Simulation summary

| Crystal | Symmetry | Method | Result | experiment |
|---|---|---|---|---|
| HfIn2Zr9 | P4/mmm | r²SCAN | DOS at EF 0.86 per eV per atom | - |
| 1T-tantalum disulfide | - | r2SCAN+rVV10 | volume 19 Å³/atom | TaS2 (Fmm2): volume = 35.06 Å³/atom (diffraction) |
| BiCoO8P2 | P-3m1 | r2SCAN+U | Curie–Weiss temperature -32 K | - |
| Ba3In8Al3 | C2/m | r²SCAN | bare intraband plasma frequency ħω_p 3.81 eV; smallest eigenvalue of the unscreened plasma frequency tensor 3.06 eV; lowest volume plasmon energy Ep 10.93 eV; −ε′/ε″ (633 nm) 0.33; αs (opaque sample) 34 %; fraction of daylight transmitted by a 10-nm-thick film 19 % | - |
| Au8GaSb2 | C2/m | r²SCAN | plasma frequency ωp 4.92 eV; r.m.s. Fermi speed 7.24 ×10⁵ m/s; bulk resistivity × electron mean free path 15.6 ×10⁻¹⁶ Ω m²; minimum plasma frequency 4.37 eV; maximum plasma frequency 5.23 eV; electrical resistivity times electron mean free path (ρ·λ) for transport along the best axis 13.5 ×10⁻¹⁶ Ω m² | - |
| Sc2TaB2 | C2/c | r²SCAN | B–neighbour distance averaged over the 6 closest atoms 2.369 Å | - |
| KTl2ReF8 | P2/m | r²SCAN | occupation n_3p per K atom 6.0; DOS-weighted average of E − E_VBM over occupied K 3p states -11.83 eV; occupation n_6s per Tl atom 1.9; DOS-weighted average of E − E_VBM over occupied Tl 6s states -2.83 eV; occupation n_6p per Tl atom 0.4; DOS-weighted average of E − E_VBM over occupied Tl 6p states -2.86 eV | - |
| CrF5Fr2 | P4/mmm | r2SCAN+U | unsigned on-site spin magnetic moment (Cr, w/ SOC) 2.39 μ_B | - |